DFT results

crystal	space group	system	theory	ΔH_f [eV/atom]	measured
monoclinic zinc aluminum sulfide ZnAl2S4	#4	-	DFT-r2SCAN	-1.15	-
SrLaTcN4	P21	-	r²SCAN+rVV10	-1.01	-
tetragonal Li2SiN2	#139	-	PET-MAD-S 1.6 (machine-learned potential)	-0.50	-
cubic RhGa3 intermetallic	#221	-	optB88-vdW	-0.09	RhGa3 (P42/mnm): formation enthalpy -179.6 kJ/mol (powder, high-temperature direct synthesis calorimetry)
tetragonal sodium lithium palladium hydride Na2Li2PdH4	#139	-	DFT-r2SCAN	-0.37	-
ordered SnSe0.75S0.25Te	-	freestanding sheet	PBE+D3(BJ)	-0.10	-
tetragonal Ti2In intermetallic	#139	-	DFT-r2SCAN	-0.21	-
PdSi3P4	P-43m	-	r²SCAN+rVV10	-0.20	-
trigonal ordered GaTe0.5Se0.5	#156	-	PBE+D3(BJ)	-0.41	-
orthorhombic ordered Ba0.5Sr0.5Bi	#51	-	DFT-r2SCAN	-1.03	-
triclinic VLiPO3F4	#1	-	r²SCAN+U	-2.78	-
tetragonal ordered AgIn0.5Ga0.5	#123	-	DFT (LDA)	0.03	-
monoclinic strontium tungsten oxide Sr3W2O9	#15	-	DFT-r2SCAN	-2.92	-
LiYMgSb2	P3m1	-	DFT-r2SCAN	-0.95	-
CsCoSnO4	Pmmn	-	r²SCAN+rVV10	-1.70	-
tetragonal barium lead fluoride BaPbF4	#129	-	HSE06+D3	-3.21	-
orthorhombic scandium gallium nitride Sc2GaN3	#71	-	DFT-PBEsol	-1.42	-
tetragonal tantalum thallium phosphide TaTlP2	#140	-	r²SCAN+rVV10	0.01	-
tetragonal sodium copper selenide NaCuSe	#129	-	DFT-HSE06	-0.77	-
CeOs3B2	P6/mmm	-	DFT-r2SCAN	-0.40	-
cubic lithium rhodium antimonide Li2RhSb	#216	-	DFT-r2SCAN	-0.60	-
trigonal Al2InP2N	#156	-	r²SCAN+D3(BJ)-ATM	-0.38	-
hexagonal PF5	#194	-	r²SCAN+D3	-2.80	-
trigonal iridium hydride Ir2H	#162	-	DFT-r2SCAN	0.41	-
rhombohedral Bi2Sb2Se3	#166	-	DFT-r2SCAN	-0.30	-
BaGe2As2	P42mc	-	r²SCAN+rVV10	-0.63	-
orthorhombic TaIrBe intermetallic	#62	-	DFT-PBEsol	-0.56	-
tetragonal TaGeSi	#129	-	DFT-r2SCAN	-0.25	-
vacancy-ordered double perovskite SnCs2Cl6	-	-	DFT-r2SCAN	-1.80	-
antifluorite Rb2Te	Fm-3m	-	DFT (LDA)	-1.03	-
monoclinic Hg2HPO4	#5	-	vdW-DF3-opt2	-1.32	-
cubic MnRb2F6	-	-	r²SCAN+U+rVV10	-2.95	-